First-principles data

r2SCAN+rVV10 gives YbAu2In [Fm-3m] a calculated electronic band gap of 0.00 eV.
hybrid DFT (HSE06) gives tetragonal ZnSiN2 [I-42d] a calculated electronic band gap of 4.58 eV.
hybrid DFT (HSE06) predicts that NiAl2S4 [Imma] has a calculated electronic band gap of 1.83 eV.
hybrid DFT (HSE06) predicts that RbLiNpBr6 [P-31c] has a calculated electronic band gap of 3.25 eV.
HSE12s gives Y2FeZnC [P4/mmm] (+2.4% uniaxial strain along [110]) a calculated electronic band gap of 0.00 eV.
DD-RSH-CAM with spin-orbit coupling gives trigonal Zn4GeTe5 [P3m1] a calculated electronic band gap of 1.59 eV.
hybrid DFT (HSE06) gives tetragonal LaRhPdSi2 [I-4m2] a calculated electronic band gap of 0.00 eV.
hybrid DFT (HSE06) predicts that triclinic NaMg6AlGe3O13(OH)F [P-1] has a calculated electronic band gap of 3.06 eV.
DFT (r2SCAN) gives tetragonal IrPt6Cu [I4/mmm] a calculated electronic band gap of 0.00 eV.
hybrid DFT (HSE06) gives hexagonal ScPdGa [P63/mmc] a calculated electronic band gap of 0.00 eV.
r2SCAN0+SOC gives monoclinic PbZn4S3Se2 [C2/m] a calculated electronic band gap of 1.40 eV.
DD-r2SCANH predicts that MgZnCdO3 [P1] has a calculated electronic band gap of 3.08 eV.
DFT-LDA predicts that 2H-MoS2 [P63/mmc] (at 2 GPa) has a calculated electronic band gap of 0.69 eV.
DFT-LDA predicts that β-SnSe (remark: doubtful: the gap is so narrow that the bands may be crossed or inverted) has a calculated electronic band gap of 0.07 eV. As measured, SnSe (orthorhombic distorted rock salt) has a band gap of 0.9 eV (300 K, indirect).
HSEsol gives Ag5Pt4Ni [Pmmm] a calculated electronic band gap of 0.00 eV.
DFT (r2SCAN) gives monoclinic La3Rh4Zn7 [C2/m] a calculated electronic band gap of 0.00 eV.
DFT (r2SCAN) gives Ag8P [I4/mmm] a calculated electronic band gap of 0.00 eV.
HSE06@PBE gives MgZn2O3 [I-4m2] (+2% biaxial strain in the (110) plane, other dimensions held) a calculated electronic band gap of 3.08 eV. In experiments on MgZn2O3 (alloy, P63mc), the band gap is 3.99 eV (film, optical transmission).
rev-vdW-DF2 predicts that RbAu2PSe4 [I222] (+0.75% biaxial strain in the (001) plane) has a calculated electronic band gap of 1.27 eV.
DFT (r2SCAN) predicts that filled skutterudite CaRu4Sb12 has a calculated electronic band gap of 0.00 eV.
hybrid DFT (HSE06) predicts that RbSrIrCl6 [P312] has a calculated electronic band gap of 3.77 eV.
DD-RSH-CAM predicts that orthorhombic YTeBr [Pmmn] (-1% biaxial strain in the (001) plane) has a calculated electronic band gap of 2.44 eV.
HSEsol+SOC predicts that orthorhombic ZrAuInSn [Pmmm] has a calculated electronic band gap of 0.00 eV.
hybrid DFT (HSE06) gives monoclinic P2Te2O9 [Cc] a calculated electronic band gap of 5.07 eV. As measured, it has a band gap of 4.3 eV.
DFT-LDA predicts that a nanosheet of CdI2-type CoBr2 (4 layers) has a calculated electronic band gap of 0.00 eV. Experiment gives CoBr2 (P-3m1) a band gap of 3.0 eV (film, 1 layer, scanning tunnelling spectroscopy).
DFT-LDA gives tetragonal TaPd [P4/nmm] (-1.5% biaxial strain in the (001) plane) a calculated electronic band gap of 0.00 eV.
DFT (r2SCAN) predicts that trigonal CsKPuF6 [P-31c] has a calculated electronic band gap of 1.50 eV.
hybrid DFT (HSE06) gives monoclinic BiSAt [P21/m] a calculated electronic band gap of 1.88 eV.
hybrid DFT (HSE06) gives tetragonal CSe2 [P42/mnm] (at 2 GPa) a calculated electronic band gap of 2.18 eV.
DFT (r2SCAN) predicts that orthorhombic LiTa3Ir3AlSn2 [Imm2] has a calculated electronic band gap of 0.96 eV.
DFT (r2SCAN) gives tetragonal Mg2Ni5GeB2 [P4/mbm] a calculated electronic band gap of 0.00 eV.
DFT (r2SCAN) predicts that Ca5Ag3 [P63/mcm] has a calculated electronic band gap of 0.00 eV.